First-principles data

Formula & Space group & Case & measured & Method & Result \\
\hline
CsPbInSe3 & Cmcm & - & - & PBE & atomic volume 36.7 Å^3/atom \\
ordered Ga$_{0.5}$Al$_{0.5}$N & P4/mmm, tetragonal & uniaxially strained by +1.5% along [110] & - & PET-OMat-S (machine-learned potential) & atomic volume 9.2 Å^3/atom \\
Cs1 F3 Sc1 & P6$_3$/mmc & - & - & r²SCAN+rVV10 & density 4.26 g/cc; energy relative to competing phases 223 meV per atom; cohesion energy 4.89 eV per atom; total DOS at the Fermi energy 0.48 per eV per atom \\
NiO (nickelous oxide) & P6$_{3}$/mmc, hexagonal & - & - & r²SCAN+U & energy relative to competing phases 79 meV per atom \\
TaTiMo2 & P2/m & - & - & PBEsol & bulk elastic modulus 214 GPa \\
Hf3ZrNb4N8 & P-6m2 & O substituting for N (next to 3 Hf and 3 Nb), 1 in 16 & - & MACE-MPA-0 (machine-learned potential) & substitution energy E$_{sub}$ -1.18 eV \\
BaN$_{3}$I & P2$_{1}$/m, monoclinic & - & - & r²SCAN & ω$_{max}$(Γ) without LO-TO splitting 2123 cm-1; position of the strongest Raman peak between 120 and 400 cm⁻¹ 181 cm-1; Raman scattering efficiency of the strongest peak in the 120–400 cm⁻¹ range 275.4 10⁻⁹ per cm and steradian; Raman efficiency summed over all non-longitudinal modes between 120 and 400 cm⁻¹ 572.0 10⁻⁹ per cm and steradian; contribution of the strongest Raman mode between 120 and 400 cm⁻¹ to the total peak area above 50 cm⁻¹ (without longitudinal optical modes) 31 % \\
MoScF$_{6}$ & Fm$\bar{3}$m, cubic & - & - & r²SCAN+U & density 3.14 g/cc; energy relative to competing phases 6 meV per atom \\
AlFeCs$_{2}$O$_{4}$ & F$\bar{4}$3m, cubic & - & - & r²SCAN+U & density 4.70 g/cc; energy relative to competing phases 30 meV per atom \\
PdLi$_{2}$Te & F$\bar{4}$3m, cubic & - & - & r²SCAN+rVV10 & formation energy per atom -0.75 eV per atom \\
CaScO$_{4}$B & Pnma, orthorhombic & - & - & NEVPT2 & position of the Cr³⁺ ⁴T_2 absorption band 1.98 eV; position of the Cr³⁺ ⁴T_1(⁴F) absorption band 3.00 eV \\
α-alane (aluminum trihydride) & - & biaxially strained by +2% in the (10$\bar{1}$0) plane & - & LDA & strain energy per atom 1.614 meV per atom; mean biaxial stress (tension positive) 2.482 GPa \\
CuAu-ordered InGaP2 & P-4m2 & -1% biaxial strain in the (001) plane & InGaP2 (alloy, F-43m): electron mass 0.092 m_e (film, optically detected cyclotron resonance) & LDA & m$_{e}$* 0.09 mₑ \\
defect chalcopyrite cadmium aluminum sulfide & - & - & volume 22.82 Å³/atom (diffraction) & PET-OMat-S (machine-learned potential) & atomic volume 23.3 Å^3/atom \\
monoclinic Cu$_{2}$SiS$_{3}$ & Cc, monoclinic & - & - & a calculation of effective masses (r²SCAN on HSE06's structure, without spin-orbit coupling) & depth of the highest opposite-spin valence state below the valence band maximum 0.00 eV; average effective mass of the heavier carrier (r2SCAN) 1.50 mₑ \\
Ta3W2Rh3Si4 & Pm & - & - & r²SCAN & formation energy per atom -0.62 eV per atom \\